Cs₂Li₂GeO₄ (Ibam) was studied in DFT-r2SCAN, where its density equals 4.77 g cm⁻³ and its E_coh per atom equals 4.12 eV atom⁻¹. As measured, HoTiGe (P4/nmm) has an ordered moment of 10 μB (for Ho, 2 K, neutron powder diffraction). HoTiGe (holmium titanium germanide) (P4/nmm) was studied in DFT-r2SCAN (remark: 4f moments left out), where its site magnetic moment (max.) equals 0.73 μB, its magnetization equals 0.09 T, its magnitude of the spin polarization at the Fermi level equals 32 % and its energy gain of the FM state over the most stable alternative spin configuration equals 30 meV per magnetic atom. Within r2SCAN shifted to the HSE06 gap, Ca₄N₂Se (Cmcm) is found to have a calculated onset–gap separation (E_onset − E_gap) of 0.23 eV, a photon energy at which the direct absorption coefficient reaches 10 μm⁻¹ of 2.55 eV, a direct-transition absorption coefficient α(589 nm) of 1.4 per μm and an ideal solar cell efficiency for a 0.5 μm thick absorber with direct absorption only of 19.4 %. Within r2SCAN+rVV10, GaGeS₃ (C2/m) is found to have a stiffness matrix element C46 of 1.7 GPa. RhV₃S₆ (rhodium vanadium sulfide) (P1̄) was studied in DFT-HSE06, where its electronic contribution to the dielectric constant equals 14.6, its index of refraction (n) equals 3.82, its birefringence equals 0.591, its reflectivity below the band gap equals 0.342 and its clamped-ion polarisability equals 32.7 Å³ per formula unit. Within DFT-HSE06, Li₂NpO₄ (lithium neptunium oxide) (Imma) is found to have a calculated direct gap Eg^dir of 3.46 eV. Within DFT-r2SCAN, intermetallic Ni₂Pd₃Cu₃ (Immm) is found to have a Ni-3d N(EF) per eV per Ni atom of 1.58, a Pd-4d N(EF) per eV per Pd atom of 0.46 and a Cu-3d N(EF) per eV per Cu atom of 0.20. CuCoS₂ (copper cobalt sulfide) (P2₁/m) was studied in DFT-r2SCAN, where its calculated band gap equals 0.54 eV.